Simulation summary

compound  space group  case  functional  remark  result  measured
tetragonal hafnium dihydride  -  -  HSE06+SOC  -  undoped Seebeck coefficient α at 300 K (scattering rate ∝ DOS) -10 μV/K; undoped Seebeck coefficient α at 600 K (scattering rate ∝ DOS) -22 μV/K; undoped Seebeck coefficient α at 900 K (scattering rate ∝ DOS) -32 μV/K  -
C40 chromium disilicide  -  -  DFT (PBEsol)  -  cell length a 4.366 angstrom; lattice parameter c 6.315 angstrom  a = 4.42 Å (γ hP9)
VO (vanadium monoxide)  P4/nmm, no. 129  applied [100]–[001] shear of +0.75%  DFT (PBEsol)  -  mean nearest-neighbor separation 2.036 angstrom; shortest O–X distance (X in the first shell) 2.036 angstrom; first-shell O bond distance (max.) 2.118 angstrom  -
2H β-gallium selenide  -  -  r2SCAN+D3(BJ)  -  lowest q = 0 optical phonon frequency ν_opt (minus sign if imaginary) 17.91 1/cm  -
KTl2InBr4  P2/m  -  DFT (PBEsol)  -  computed direct band gap 1.555 eV  -
W2RuNi  Pmm2, no. 25  uniaxial strain ε = +2% along [001]  DFT (PBEsol)  without LO-TO splitting  ω_max(Γ) 241 1/cm  -
KNiCl3 (potassium nickel trichloride)  P63cm, no. 185  -  r2SCAN+U  -  shortest Ni–Cl bond length 2.40 angstrom; shortest K–Cl bond length 3.19 angstrom  -
hexagonal MoSe2 (0001) on tetragonal Na2HgO2 (001)  -  -  r2SCAN+rVV10 with HSE06 band edges  -  E_v(MoSe2) - E_v(Na2HgO2) -0.30 eV; E_c(MoSe2) - E_c(Na2HgO2) -1.69 eV  -
ordered Zr0.75Ti0.25N  Pm-3m, no. 221  -  r2SCAN meta-GGA  -  occupation n_4d per Zr atom 2.4; centroid of the occupied Zr 4d PDOS (E_F = 0) -4.46 eV; occupation n_3d per Ti atom 2.5; centroid of the occupied Ti 3d PDOS (E_F = 0) -3.13 eV; occupation n_2p per N atom 4.2; centroid of the occupied N 2p PDOS (E_F = 0) -5.27 eV  -
KVSe2  R-3m  -  r2SCAN meta-GGA  -  avg. Bader charge (K) 0.78 e; avg. Bader charge (V) 1.46 e; avg. Bader charge (Se) -1.12 e  -
La3NOS2  C2/m, no. 12  applied [100]–[010] shear of +0.75%  DFT (PBEsol)  -  elastic strain energy 0.158 meV/atom; τ_shear 0.315 GPa  -
BaNi2(AsO4)2  R-3  -  r2SCAN+U  -  atomic volume 12.9 Å3/atom  volume 12.82 Å³/atom (diffraction)
Lu5GaS9  P-1  Mn on Ga's site  r2SCAN with HSE06 band edges  -  luminescence band width at 300 K for capture of an electron by the defect with charge 0 0.42 eV  -
Mg2PdO4  Imma, no. 74  -  r2SCAN meta-GGA  -  bulk modulus K 153 GPa  -
N-Si-H glass (46 at.% Si and 8 at.% H, balance N, density 2.984 g/cm³)  -  -  r2SCAN+rVV10  a learned potential made the glass  Cahill-Pohl lower limit to the thermal conductivity at 300 K 1.6 W/(m K); high-temperature k_min from the Cahill model 2.4 W/(m K); longitudinal acoustic velocity 9.81 km/s; v_T 5.63 km/s  -
Ge4As7N  R3, no. 146  -  HSE06 hybrid DFT  -  N(E) within ~0.4 eV of E_F 0.279 states/eV per atom  -